| formula | symmetry | case | theory | remark | result | observed |
|---|---|---|---|---|---|---|
| 2H-YCuO2 | - | F_O defect, in the growth that favours it most | r2SCAN with HSE06 band edges | - | formation energy with Fermi level at valence band top (charge +1) 0.35 eV; formation energy with Fermi level at valence band top (charge 0) 2.87 eV; formation energy with Fermi level at valence band top (charge -1) 5.47 eV | - |
| Al1 Cu2 In1 Se4 | No. 82 | - | DFT (PBEsol) | - | bulk modulus 67 GPa | - |
| Cl2 Co1 O2 Sr2 | No. 139 | - | r2SCAN+U | - | bulk modulus 65 GPa | - |
| Mo6 Nb3 W1 | No. 38 | - | optB86b-vdW | - | density of states within about 0.4 eV of the Fermi level 0.499 states/eV per atom | - |
| Mn1 O6 Ra2 U1 | No. 225 | - | r2SCAN+U | - | volume 15.8 Å³ per atom | - |
| Ga1 P1 Ru2 | No. 123 | - | DFT (r2SCAN) | metallic, and in good metals electrons carry most of the heat | electronic thermal conductivity by Wiedemann Franz at 300 K 100 W/(m K); bulk over shear modulus 2.72; longitudinal sound speed 6.11 km/s; transverse sound speed 3.03 km/s; mean sound speed 3.40 km/s; Debye temperature 432 K; minimum lattice thermal conductivity 1.2 W/(m K) | - |
| Nb1 O1 Y3 | No. 221 | - | r2SCAN, with independent particles | - | film's extinction coefficient k at 193 nm 1.63; film's refractive index n at 193 nm 1.44 | - |
| C7H7N3O6 | No. 2 | - | r2SCAN+rVV10 shifted to the HSE06 gap | - | refractive index at 589 nm (at 48° from b) 1.49; refractive index at 589 nm (nearly perpendicular to the ab plane) 1.91; refractive index at 589 nm (at 34° from a) 2.17 | - |
| rock-salt BaSe | No. 225 | - | PBE0 | - | elastic constant C33 85.9 GPa; elastic constant C44 16.7 GPa; elastic constant C66 16.7 GPa | - |
| Na3CeTi2Se6 | C2/m | - | hybrid DFT (HSE06) | - | calculated least direct gap 1.80 eV | - |
| Ag2 Br2 Cl1 Cu1 | No. 36 | - | r2SCAN+rVV10 | - | mean electron mass 0.33 electron masses | - |
| Fe1 Y1 | No. 194 | - | r2SCAN+SOC | - | orbital moments (spins along c, Y) -0.001 μB | - |
| MnP-type RhGe | - | - | DFT (PBEsol) | - | energy of formation -0.58 eV per atom | formation enthalpy -113.8 kJ/mol, or -0.5897 eV/atom (direct synthesis calorimetry) |
| Zn1 Zr3 | No. 187 | - | WC | - | density of states within about 0.2 eV of the Fermi level 0.924 states/eV per atom; mean Fermi velocity 3.338 10⁵ m/s | - |
| Hf3 Nb5 S4 | No. 12 | - | DFT (r2SCAN) | - | energy of formation -1.00 eV per atom | - |
| O8 Sn1 Sr6 | No. 225 | - | DFT (r2SCAN) | - | shear modulus 55.5 GPa; Young's modulus 139 GPa; Poisson ratio 0.25; density 4.93 g/cm³; hydrostatic bulk modulus 92.5 GPa; universal anisotropy index 0.04 | - |